At the PBE level, orthorhombic Mg2MoO4Br2 (Amm2, No. 38) shows a magnetic moment per atom of 0.00 μB per atom.

According to PBE, trigonal AuAg2In (P-3m1, No. 164) has a ρλ figure of merit for basal-plane transport of 8.824 10⁻¹⁶ Ω m² and a ρ_0 × λ (∥ c) of 12.26 10⁻¹⁶ Ω m².

At the r2SCAN level, NaLi2NbS4 (I-42m) shows a mean atomic volume of 23.4 Å³ per atom.

In experiments on CdTe (F-43m), the thermal conductivity is 7.5 W/(m K) (300 K). According to PBEsol, sphalerite-type cadmium telluride (remark: doubtful) has an isotropic average of the lattice thermal conductivity tensor at room temperature of 6.092 W m-1 K-1 and an isotropic average of the lattice thermal conductivity tensor at room temperature in the absence of isotopic disorder of 6.241 W m-1 K-1.